First-principles data

Calculations on RhCoAl2 in Fm-3m with LDA yield a bulk modulus K of 214 GPa.

With PBE, we obtain for B1 calcium telluride a bulk modulus K of 37 GPa. Measurements on CaTe (Fm-3m) find a bulk modulus of 41.8 GPa (rocksalt).

Calculations on CsCl-type nickel monoaluminide with revTPSS yield a bulk modulus K of 178 GPa. In the lab, it shows a bulk modulus of 158 GPa.

Calculations on V2O5 in P4/n with r²SCAN+rVV10 yield a bulk modulus K of 38 GPa. As measured, V2O5 (Pmmn) has a bulk modulus of 50 GPa.

With r²SCAN+rVV10, we obtain for VWSe2S2 in P-6m2 a bulk modulus K of 52 GPa.

Calculations on ZrRh2Pt in P4/mmm with r²SCAN yield a bulk modulus K of 237 GPa.

With r²SCAN, we obtain for Sc2Ti2N3 in R-3m a bulk modulus K of 200 GPa.

With r²SCAN, we obtain for chalcopyrite BeSnAs2 a bulk modulus K of 68 GPa.

Calculations on MgZn5O6 in C2/m with rigid-ion Morse (force field) yield a bulk modulus K of 187 GPa.

Calculations on Sc4CS3 in Cmmm with PBEsol yield a bulk modulus K of 118 GPa.

Calculations on ZrTa2P in Cmcm with r²SCAN yield a bulk modulus K of 190 GPa.

With r²SCAN, we obtain for Sr2Pd2Si in Fdd2 a bulk modulus K of 59 GPa.

With r²SCAN, we obtain for LaIrP in P2_13 a bulk modulus K of 135 GPa.

Calculations on L12 TiCo3 in Pm-3m with r²SCAN yield a bulk modulus K of 201 GPa.

Calculations on Ba3Lu2O5Te in P4/mmm with r²SCAN yield a bulk modulus K of 76 GPa.

With r²SCAN, we obtain for K4CaU3O12 in Im-3m a bulk modulus K of 106 GPa.

With r²SCAN, we obtain for Ag4Bi2O5 in Pnna a bulk modulus K of 42 GPa.

With r²SCAN+rVV10, we obtain for ordered BaHf0.5Zr0.5S3 in Fm-3m a bulk modulus K of 82 GPa.

Calculations on Sr3Ga4Ge2 in C2/m with r²SCAN yield a bulk modulus K of 51 GPa.

Calculations on Ba2MgF6 in I4/mmm with r²SCAN yield a bulk modulus K of 68 GPa.

With r²SCAN, we obtain for SrZn2Ge2 in I4/mmm a bulk modulus K of 61 GPa.

With r²SCAN, we obtain for Pd2ZnIn2 in Immm a bulk modulus K of 109 GPa.

With r²SCAN, we obtain for Fe4ZnC2 in Pnma a bulk modulus K of 168 GPa.

With SG4, we obtain for Pt5CuSi in P4/mmm a bulk modulus K of 246 GPa.